Simulation summary

When Mg2IrGa in P63/mmc is calculated with r2SCAN, the states at the Fermi level per eV per atom of its element (Ir 5d) is 0.52, the states at the Fermi level per eV per atom of its element (Ga 4s) is 0.071 and the states at the Fermi level per eV per atom of its element (Ga 4p) is 0.81. When SrWO4 in I41/amd (on the lattice of BaWO4) is calculated with SevenNet-0 (machine-learned potential), the bulk modulus is 25 GPa. As measured, unstrained SrWO4 (scheelite, I41/a) has a bulk modulus of 63 GPa (powder, ADXRD in diamond-anvil cell). We ran r2SCAN on a-Ti28.3Ge5O66.7 (remark: a learned potential made the glass) and found that its static dielectric constant is 23.2. We ran r2SCAN on tetragonal Ce2SnO2 in I4/mmm, No. 139 and found that its colour CIELAB (L*) is 71, its colour CIELAB (a*) is -7, its colour CIELAB (b*) is 28 and its colour CIELAB (C*) is 29. We ran r2SCAN on orthorhombic Sr2YIn3 in Cmmm, No. 65 and found that its field gradient Vzz (Y) is -2.06 ×10²¹ V/m² and its field gradient's asymmetry (Y) is 0.97. We ran RPA+ on r²SCAN's orbitals on Cl migration by the interstitial mechanism in Ge (diamond-cubic, charge +1) (remark: not checked against measurements) and found that its migration barrier (in all three dimensions) is 1.76 eV. We ran r2SCAN on CmPt2 in Fd-3m and found that its absorption of a small sphere in water (400 to 700 nm) is 10 μm²/μm³ and its absorption of a small sphere in water (700 to 1350 nm) is 4.4 μm²/μm³. We ran r²SCAN+rVV10 on monoclinic Cs2Cd2Te2S in C2/m, No. 12 and found that its elastic constant (C46) is 1.1 GPa. We ran r2SCAN on Ca3Ag4Ga2 in C2/m (remark: metallic, and in good metals electrons carry most of the heat) and found that its bulk over shear modulus is 2.43, its longitudinal sound speed is 3.82 km/s, its transverse sound speed is 1.97 km/s, its mean sound speed is 2.21 km/s, its Debye temperature is 232 K and its minimum lattice thermal conductivity is 0.54 W/(m K). We ran r2SCAN on monoclinic V6NS2 in C2/m, No. 12 and found that its magnetic moment is 0.00 μB/atom. We ran r²SCAN+rVV10 on cubic nickel oxide (100) on cubic magnesium oxide (100) and found that its work of separation is 2.73 J/m², its shortest distance across is 2.07 Å and its interface dipole is 0.982 eV. We ran r²SCAN + spin-orbit coupling on Fe5Cu in Cmmm and found that its orbital moments (spins along a, Cu) is 0.015 μB. We ran r2SCAN on ilmenite-type magnesium metagermanate in R-3, No. 148 and found that its electron mass (in the ab plane) is 0.35 m_e and its electron mass (along c) is 0.40 m_e. We ran r2SCAN on SrRu2O6 in P-31m (at 600 K) and found that its frequency below which heat is carried (50%) is 74 cm-1 and its frequency below which heat is carried (90%) is 273 cm-1. We ran r2SCAN on the 119Sn Mössbauer spectrum of orthorhombic SrAuSn2 in Cmcm, No. 63 and found that its mean isomer shift against CaSnO3 or SnO2 is 2.05 mm/s. We ran B3LYP on monoclinic Pb2ZnO2I2 in C2/m, No. 12 and found that its calculated smallest direct gap is 3.640 eV. When Ta2Ir3Co3 in P-6m2 is calculated with PBEsol+DMFT, the largest lasting moment of a d shell in the paramagnet is 0.313 μB, the largest instantaneous moment of a d shell is 1.501 μB and the mass enhancement of the quasiparticles is 1.474. When cubic Na6CdCl8 in Fm-3m, No. 225 is calculated with r2SCAN, the mean on site force constant (Na) is 35 N/m, the mean on site force constant (Cd) is 92 N/m and the mean on site force constant (Cl) is 49 N/m. When hexagonal ScHf2Zr3 in P-62m, No. 189 is calculated with r2SCAN, the plasma frequency is 3.14 eV, the rms Fermi velocity is 3.53 ×10⁵ m/s, the resistivity times mean free path is 20.7 ×10⁻¹⁶ Ω m², the lowest plasma frequency is 2.55 eV, the highest plasma frequency is 3.39 eV and the resistivity times mean free path along best axis is 18.8 ×10⁻¹⁶ Ω m². When W3MoC4 in P-6m2 is calculated with revTPSS, the formation energy is -0.25 eV/atom. When cubic YMgRh4 in F-43m, No. 216 is calculated with r2SCAN, the shear modulus is 65.9 GPa, the Young's modulus is 175 GPa, the Poisson ratio is 0.33, the density is 8.67 g/cm³, the hydrostatic bulk modulus is 167 GPa and the universal anisotropy index is 0.35. We ran r2SCAN on tetragonal LaCoZn6 in P4/mmm, No. 123 (remark: not the ground state) and found that its density of states within about 0.2 eV of the Fermi level is 0.533 states/eV per atom, its spin polarisation near the Fermi level is -9.04 % and its largest spin moment on one atom is 1.758 μB. We ran HSE06 + spin-orbit coupling on holes in monoclinic KCu3Se2 in C2/m, No. 12 and found that its highest power factor over relaxation time (300 K) is 16 ×10¹⁰ W/(m K² s), its highest power factor over relaxation time (600 K) is 27 ×10¹⁰ W/(m K² s) and its highest power factor over relaxation time (900 K) is 41 ×10¹⁰ W/(m K² s). When RuCO3 in R-3c is calculated with HSE06+D3, the magnetic moment is 0.00 μB/atom. We ran r2SCAN on RaBe3O4 in P-62c and found that its distance to the next valence band is 0.12 eV. When holes in rhombohedral CdAl4As4S in R3m, No. 160 is calculated with HSE06 + spin-orbit coupling, the highest power factor over relaxation time (300 K) is 3.6 ×10¹⁰ W/(m K² s) and the highest power factor over relaxation time (900 K) is 29 ×10¹⁰ W/(m K² s). We ran r2SCAN on CaLaNi4Si2 in P-6m2 and found that its absorption of a small sphere in water (400 to 700 nm) is 24 μm²/μm³ and its absorption of a small sphere in water (700 to 1350 nm) is 6.2 μm²/μm³. When rhombohedral PdAu6 in R-3m, No. 166 is calculated with r2SCAN, the density is 17.74 g/cm³, the energy above competing phases is 25 meV/atom, the cohesive energy is 3.55 eV/atom and the states at Fermi level is 0.28 per eV per atom. We ran r²SCAN with HSE06 band edges on a silver monovacancy in tetragonal AgCuHgSiS4 in I-4, No. 82 (at the chemical potential limit most favorable to the defect) and found that its formation energy with Fermi level in mid gap is 0.39 eV. We ran r²SCAN shifted to the HSE06 gap + spin-orbit coupling on monoclinic Li2YScTe4 in P2/m, No. 10 and found that its refractive index at long wavelengths is 2.87, its electronic permittivity is 8.23, its refractive index at 589 nm is 3.56, its birefringence at long wavelengths is 0.194, its birefringence at 589 nm is 0.562 and its onset of direct absorption at 1 per μm is 1.88 eV. When monoclinic Cs3Ba2USe6 in C2/m, No. 12 (300 K) is calculated with r²SCAN+rVV10, the lattice thermal conductivity (a) is 1.1 W/(m K), the lattice thermal conductivity (b) is 1.0 W/(m K) and the lattice thermal conductivity (c) is 0.86 W/(m K). We ran r²SCAN+rVV10 shifted to the HSE06 gap on Fr5AuPoO2 in P4/mmm and found that its refractive index at long wavelengths is 2.02, its electronic permittivity is 4.07, its refractive index at 589 nm is 2.15, its birefringence at long wavelengths is 0.088, its birefringence at 589 nm is 0.124 and its onset of direct absorption at 1 per μm is 2.54 eV.